Simulation summary

According to r2SCAN+U, rhombohedral Mn5 O15 Pb2 Sr3 (R-3, rhombohedral) has a calculated least direct gap of 2.19 eV. According to HSE06, of the electrons alone, at long wavelengths, trigonal Ca1 Nb2 O6 (P-3, trigonal) has a refractive index of 1.968 and a birefringence of 0.353. Experiment gives Ca1 Nb2 O6 (fersmite, Pbcn) a refractive index of 2.08 (at 589 nm, middle principal value, natural mineral, about 6 wt% rare-earth oxides and 2 wt% TiO2). According to r²SCAN, cubic Al1 Cu3 Rh8 Sn4 (Pm-3m, cubic) has a calculated band gap of 0.0 eV. At the SevenNet-l3i5 (machine-learned potential) level, MgGeN2 (P3m1) shows a lowest optical phonon at the zone centre (negative if imaginary) of 151.3 cm⁻¹. At the PBEsol level, fluorite CdF2 (Fm-3m, cubic) shows a volume of 13 Å³/atom. Experimentally, it has a volume of 13.03 Å³/atom (diffraction). According to r²SCAN, fcc Ca (Fm-3m, cubic) (-1% (111) biaxial strain) has a phonon-limited resistivity at 300 K of 6 μΩ cm. Experimentally, unstrained Ca (Fm-3m) has a resistivity of 3.5 μΩ cm (293 K). According to r²SCAN, hexagonal Co1 Nb3 S6 (P6322, hexagonal) has a largest atomic moment of 2.12 μB, a magnetisation of 0.16 T and a size of the spin polarisation at Fermi level of 42 %. As measured, Co1 Nb3 S6 (P6322) has an ordered moment of 1.64 μB (for Co, 10 K, powder neutron diffraction). According to optB88-vdW, C54 TiGe2 (Fddd) (remark: doubtful: it includes the strain energy of another functional's geometry) has a formation energy of -0.3 eV/atom. According to RPBE+D3, a nanosheet of monoclinic As2 Se3 (C2/m, monoclinic) (number of layers: 2) has a surface electron affinity of 4.3 eV. At the r2SCAN+rVV10 level, tetragonal Ca2 Sb1 (I4/mmm, tetragonal) shows a density of 3.58 g/cm³, an energy above competing phases of -3 meV/atom and a cohesive energy of 3.47 eV/atom. In the lab, Ca2 Sb1 (I4mm) shows a density of 3.65 g/cm³ (single crystal). At the PBE level, tetragonal Br5 Cs1 Ra2 (I4/mcm, tetragonal) shows a density of 4.82 g/cm³ and a cohesive energy of 3.36 eV/atom. At the r2SCAN+rVV10 level, CaAl2Te4 (R-3m) shows a calculated least direct gap of 0.77 eV. At the phonons alone in r2SCAN, at 300 K level, tetragonal Au2 Lu1 (I4/mmm, tetragonal) shows a mean free path of electrons at 300 K in r2SCAN of 19.7 nm. According to r²SCAN, hexagonal Ac2 Cs1 Na1 O4 (P63/mmc, hexagonal) has a volume of 20 Å³/atom. According to PBE, TlIn2 (P6/mmm) (remark: doubtful: differences from other cells or methods may come from unequal k-meshes, smearings or other settings) has a lowest optical phonon at the zone centre (negative if imaginary) of 16.91 cm⁻¹. At the PBE level, wolframite InNbO4 shows a formation energy of -2.2 eV/atom. At the PBE level, cubic perovskite SrTaO3 (Pm-3m) shows a density of 7.85 g/cm³, an energy above competing phases of 70 meV/atom, a cohesive energy of 6.67 eV/atom and a states at Fermi level of 0.23 per eV per atom. At the r2SCAN, for one domain at 0 K level, rhombohedral Na2 S1 (R3m, rhombohedral) shows a size of the longitudinal piezoelectric coefficient d along c of 25.8 pC/N. At the PET-OMat-S (machine-learned potential) level, fluorite-type CoSi2 (Fm-3m, cubic) shows a lowest optical phonon at the zone centre (negative if imaginary) of 318.5 cm⁻¹. According to vdW-DF-cx, tetragonal Ag1 I5 Li4 (I4/mmm, tetragonal) has a mean electron effective mass of 0.79 m_e. According to r2SCAN, for the best-conducting or the mean polarisation, HfTa15O35 (Pm) (remark: above a zero of ε1 at 0.71 eV that is too damped to count) has an energy of the lowest plasmon for the best-conducting or the mean polarisation of 7.32 eV. At the r²SCAN level, bcc Ta (at 4.5 GPa) shows an electron-phonon coupling constant λ of 0.983 and an electrons' mean free path at 300 K of 3.592 nm. Measurements on Ta (Im-3m) at ambient pressure find an electron–phonon coupling constant of 0.65. According to MACE-MPA-0 (machine-learned potential), tetragonal Ru1 Se2 (P42/mnm, tetragonal) has a volume of 21 Å³/atom. Experiment gives Ru1 Se2 (Pa-3) a volume of 17.42 Å³/atom (diffraction). At the r²SCAN level, orthorhombic Mo1 N2 Ta1 (Imm2, orthorhombic) shows a formation energy of -0.9 eV/atom. At the LDA level, hexagonal Au1 Ge1 La1 (P63mc, hexagonal) (+1.5% (0001) biaxial strain, out-of-plane dimension fixed) shows an energy relative to the unstrained cell of 7.764 meV/atom and a mean in-plane stress, positive in tension of 3.614 GPa. At the r2SCAN+rVV10 level, orthorhombic Au1 Cl4 Ga1 (Cmcm, orthorhombic) shows a density of 4.21 g/cm³, an energy above competing phases of 57 meV/atom and a cohesive energy of 2.97 eV/atom. At the r2SCAN+rVV10 level, Ca2AuBi (P21/m) shows a density of 7.21 g/cm³, an energy above competing phases of 10 meV/atom and a cohesive energy of 3.65 eV/atom. At the MEAM (force field) level, wurtzite AlN (P63mc) (+3% uniaxial strain along [11-20], other dimensions held) shows an energy relative to the unstrained cell of 8.452 meV/atom and a uniaxial stress, positive in tension of 8.093 GPa. According to HSE06, rhombohedral O6 Rb1 Te2 Tl1 (R3m, rhombohedral) has a calculated least direct gap of 0.80 eV. According to r2SCAN+rVV10, Cs3AuO (R-3) has a density of 5.51 g/cm³ and a cohesive energy of 2.62 eV/atom. At the r2SCAN+rVV10 level, Li2CN2 (I4/mmm) shows a formation energy of -0.8 eV/atom. At the r²SCAN level, CsYS2 (R-3m) shows an electronic permittivity by r2SCAN of 4.61.